Computed values

crystal, symmetry, case, theory, remark, result, lab value
AgAlTeSe, "I2_12_12_1, no. 24", -, r2SCAN+rVV10, -, density of states effective mass for electrons 0.17 m_0; conduction-band effective DOS at 300 K 1.8e+18 cm⁻³; energy offset of the second conduction band from the first 1.13 eV; effective mass of holes 0.97 m_0; valence band DOS mass 1.7 m_0; effective density of states in the valence band at 300 K 5.4e+19 cm⁻³, -
Mg2InSbN4, Pmn21, "interstitial H, in the growth that favours it most", r2SCAN with HSE06 band edges, -, energy of defect formation with the Fermi level at the gap centre 0.34 eV, -
NbSi2N4, P63/mmc, -, r2SCAN, -, mass per unit volume 4.50 g/cm³; energy above the convex hull of competing phases 108 meV atom⁻¹; crystal binding energy relative to isolated atoms 6.14 eV atom⁻¹, -
C20H22N2O10, P-1, -, r2SCAN+rVV10, -, elastic tensor component C11 43.5 GPa; elastic tensor component C12 21.5 GPa; elastic tensor component C13 15.1 GPa; elastic tensor component C22 27.0 GPa; elastic tensor component C23 13.3 GPa; elastic tensor component C33 20.4 GPa, -
CaPd4Si12, "Im-3, no. 204", -, r2SCAN, -, formation energy -0.14 eV atom⁻¹, -
SrPtGa2Si, Imm2, -, r2SCAN, -, free-carrier plasma energy without interband screening 5.03 eV; lowest principal unscreened plasma frequency 4.16 eV; lowest plasmon energy 14.33 eV; percentage of solar radiation absorbed by an opaque slab 43 %; visible light transmission (VLT) through a 10 nm film 22 %; spectral width of the indefinite-permittivity range 0.00 eV, -
ZnBe3Se4, "P-43m, no. 215", -, r2SCAN, -, elastic shear modulus 47.2 GPa; Young modulus 117 GPa; lateral contraction ratio ν 0.24; mass per unit volume 4.57 g/cm³; K 75.7 GPa; universal anisotropy index (5G_V/GR + KV/KR − 6) 0.41, -
FeSi-type RuSi, -, -, HSE06, -, calculated direct band gap 0.84 eV; calculated band gap including spin-orbit coupling 0.65 eV, band gap = 0.31 eV (activated resistivity)
HoYAc2O6, P21/c, -, HSE06, 4f levels left out, calculated direct band gap 5.95 eV; calculated band gap including spin-orbit coupling 5.78 eV; calculated minimum vertical band gap in the presence of SOC 5.90 eV, -
TiV3O8, "Cc, no. 9", -, r2SCAN+U shifted to the HSE06 gap, -, calculated excess of the optical onset over the energy gap 0.44 eV; direct absorption onset at α = 10 μm⁻¹ 2.40 eV; absorption coefficient at 589 nm from direct transitions 0.00 per μm; theoretical maximum power conversion efficiency of a 0.5 μm thick solar cell from direct absorption 12.0 %, -
amorphous Sb37Ge27Te36, -, -, r2SCAN+rVV10, a learned potential made the glass, mass density ρm 5.800 g/cm³; Young modulus 29.639 GPa; mean coordination number ⟨r⟩ 3.030; average distance between bonded atoms 2.765 Å; formation energy 0.077 eV atom⁻¹, -
CaRu2Zn3, "P6/mmm, no. 191", -, r2SCAN, -, B0 120 GPa, -